{"compound": "Li2VO2F2", "space_group": "Cm", "method": "r2SCAN+U", "valence band edge splitting ΔEv between spin channels [eV]": 2.26, "onset of opposite-spin states above the bottom of the conduction band [eV]": 0.60}
{"compound": "tetragonal B2BaRh2", "space_group": "I4/mmm, No. 139", "method": "DFT-r2SCAN", "remark": "without LO-TO splitting", "maximum zone-center phonon frequency (no LO-TO splitting) [1/cm]": 534}
{"compound": "orthorhombic Se2TeZn3", "space_group": "Imm2, No. 44", "method": "DFT-r2SCAN", "ΔHf [eV atom⁻¹]": -0.7}
{"compound": "SrAg2MnS4", "space_group": "I-42m", "method": "DFT-r2SCAN", "magnetization [T]": 0.22, "spin polarization P at the Fermi energy [%]": 60}
{"compound": "cubic Hf2IrMn", "space_group": "Fm-3m, No. 225", "method": "DFT-PBEsol", "bulk modulus B0 [GPa]": 210}
{"compound": "orthorhombic Ba3Ga8Ni3", "space_group": "Immm, No. 71", "method": "DFT-r2SCAN", "imaginary part of the interband dielectric function at 0.5 eV": 48, "imaginary part of the interband dielectric function at 0.75 eV": 31, "imaginary part of the interband dielectric function at 1 eV": 24, "imaginary part of the interband dielectric function at 1.25 eV": 27, "imaginary part of the interband dielectric function at 1.5 eV": 28, "imaginary part of the interband dielectric function at 2 eV": 19}
{"compound": "monoclinic B3Cd4GdO10", "space_group": "Cm, No. 8", "method": "revPBE+D3", "ΔHf [eV atom⁻¹]": -2.0}
{"compound": "YMnO3", "space_group": "P63cm", "method": "MS2", "m_spin(Mn) [μB]": 3.09, "measured": "ordered moment 3.24 μB (hexagonal, for Mn, 6 K, neutron powder diffraction)"}
{"compound": "a-(SiO2)0.94(ZnO)0.06", "method": "r2SCAN+rVV10", "remark": "a learned potential made the glass; the cells have voids", "electronic contribution to the dielectric constant": 2.17, "static relative permittivity": 3.99}
{"compound": "ZrSiO4", "space_group": "I41/amd", "method": "DFT-r2SCAN", "density [g/cm³]": 4.63, "energy relative to competing phases [meV/atom]": -40, "cohesive energy per atom [eV atom⁻¹]": 7.04, "measured": "density 4.68 g/cm³ (zircon, theoretical density)"}
{"compound": "monoclinic CdS3Zn2", "space_group": "Cc, No. 9", "system": "300 K", "method": "DFT-r2SCAN", "frequency below which phonons contribute 50% of κL [1/cm]": 38, "frequency below which phonons contribute 90% of κL [1/cm]": 80}
{"compound": "tetragonal Bi4Ti", "space_group": "P4/mcc, No. 124", "method": "r2SCAN+rVV10", "remark": "metallic, and in good metals electrons carry most of the heat", "B/G ratio": 1.94, "P-wave velocity VP [km/s]": 2.46, "vt [km/s]": 1.36, "Debye sound velocity vD [km/s]": 1.52, "characteristic Debye temperature Θ [K]": 147, "κL,min [W/m·K]": 0.30}
{"compound": "hexagonal C3GaNb2Ti2", "space_group": "P63/mmc, No. 194", "method": "DFT-r2SCAN", "worst-axis ρ0λ [×10⁻¹⁶ Ω m²]": 16.0}
{"compound": "rhombohedral Ag2AuGaLa4", "space_group": "R-3m, No. 166", "method": "PET-OMAD-S (machine-learned potential)", "lowest zone-centre optic mode frequency (negative when imaginary) [1/cm]": 34.51}
{"compound": "cubic Al3Tm", "space_group": "Pm-3m, No. 221", "system": "(111) slab, film thickness 4.8 Å", "method": "DFT-PBEsol", "DOS within ~0.2 eV of EF [states/eV per atom]": 2.769, "spin polarization near the Fermi level [%]": -68.97, "maximum site-projected spin moment [μB]": 1.236}
{"compound": "Ni2Ru3", "space_group": "Immm", "method": "rev-vdW-DF2", "remark": "doubtful: it includes the strain energy of another functional's geometry", "ΔHf [eV atom⁻¹]": 0.1}
{"compound": "orthorhombic N2O", "space_group": "Pnma, No. 62", "method": "HSE06 with spin-orbit coupling", "CB-edge spin splitting Δc from HSE06 [meV]": 0.000, "energy gap Eg from the HSE06 hybrid functional with spin–orbit interaction [eV]": 7.60, "HSE06 spin-splitting energy ΔE at the VBM [meV]": 0.000, "coefficient of the k-linear term in the valence-band-edge spin splitting calculated with HSE06 [eV Å]": 0.00, "linear-in-k spin-splitting parameter of the conduction band edge from HSE06 [eV Å]": 0.00, "HSE06 lowest direct band gap minus fundamental band gap, both including spin–orbit coupling [eV]": 0.04}
{"compound": "monoclinic AlCs3O3", "space_group": "P21/c, No. 14", "method": "DFT-r2SCAN", "largest ωLO among the polar modes [1/cm]": 781}
{"compound": "Ca2AgSn", "space_group": "P4/mmm", "method": "PET-OMAD-S (machine-learned potential)", "second-order elastic constant C44 [GPa]": 31.16, "Poisson's ratio from the Hill-averaged bulk and shear moduli": 0.281, "longitudinal sound velocity vl (polycrystalline) [km/s]": 3.632, "polycrystalline transverse sound velocity [km/s]": 2.003, "elastic-constant Debye temperature TD [K]": 225.7}
{"compound": "triclinic C28H32Cl2MnN8O2", "space_group": "P-1, No. 2", "method": "r2SCAN+rVV10", "energy above the hull (EAH) [meV/atom]": 181, "cohesive energy per atom [eV atom⁻¹]": 4.84, "density [g/cm³]": 1.50}
{"compound": "HfNb2N", "space_group": "P4/nmm", "method": "PET-OMAD-S (machine-learned potential)", "modulus of rigidity (Hill average) [GPa]": 56.04, "E_VRH [GPa]": 152.4, "second-order elastic constant C11 [GPa]": 267.4, "second-order elastic constant C12 [GPa]": 146.1, "second-order elastic constant C13 [GPa]": 137.9, "second-order elastic constant C33 [GPa]": 254.8}
{"compound": "amorphous Si59Al36P5 oxide", "method": "r2SCAN with HSE06's shift", "remark": "a learned potential made the glass", "calculated Tauc gap [eV]": 6.451, "index of refraction at 633 nm": 1.522}
{"compound": "Li2B6O9F2", "space_group": "Cc", "method": "DFT-HSE06", "calculated direct band gap [eV]": 8.20, "calculated band gap with SOC [eV]": 8.11}
{"compound": "monoclinic Na3NpSb2Se6", "space_group": "C2/m, No. 12", "method": "r2SCAN+rVV10", "E(VB) − E(VB−1) in the spin channel of the valence-band maximum [eV]": 0.07}
{"compound": "monoclinic AgCuIn2Se2Te2", "space_group": "C2, No. 5", "system": "300 K", "method": "r2SCAN+rVV10", "intragranular κ_lat along the a axis (grain size 100 nm) [W/m·K]": 1.2, "intragrain lattice thermal conductivity along b for a grain size of 100 nm [W/m·K]": 1.0, "intragrain lattice thermal conductivity along c for a grain size of 100 nm [W/m·K]": 1.3}
{"compound": "cubic Ru7Ta", "space_group": "Fm-3m, No. 225", "method": "MS-B86bl", "cell volume per atom [Å3/atom]": 14}
{"compound": "crystalline Hf3NbC4 gate on amorphous HfO2, with 2 O/nm² at the interface", "method": "DFT-r2SCAN", "remark": "a learned potential made the glass; this method failed its lab check", "effective gate work function φm,eff [eV]": 5.027}
{"compound": "tetragonal F12In2Sr3", "space_group": "P4/mbm, No. 127", "method": "DFT-r2SCAN", "electron Fröhlich coupling constant": 4.86, "polaron binding energy for electrons [meV]": 213, "electron polaron effective mass [m0]": 2.1, "effective longitudinal optical phonon frequency [meV]": 41}
{"compound": "Y3TaPd12", "space_group": "P4/mmm", "method": "DFT-r2SCAN", "calculated band gap Eg [eV]": 0.0}
{"compound": "tetragonal GaLiSe2", "space_group": "P-4m2, No. 115", "method": "DFT-PBEsol", "remark": "without LO-TO splitting", "maximum zone-center phonon frequency (no LO-TO splitting) [1/cm]": 377}
{"compound": "cubic FeGaRhZr", "space_group": "F-43m, No. 216", "method": "DFT (LDA)", "calculated band gap Eg [eV]": 0.0}
{"compound": "V2MoCu", "space_group": "Fm-3m", "method": "DFT-PBEsol", "Drude ħω_p (rms average over x, y and z) [eV]": 4.120, "mean ρ0 × λ over crystal directions [10⁻¹⁶ Ω m²]": 7.334, "Poisson's ratio from the Hill-averaged bulk and shear moduli": 0.402, "longitudinal sound velocity vl (polycrystalline) [km/s]": 5.730, "polycrystalline transverse sound velocity [km/s]": 2.318, "elastic-constant Debye temperature TD [K]": 330.4}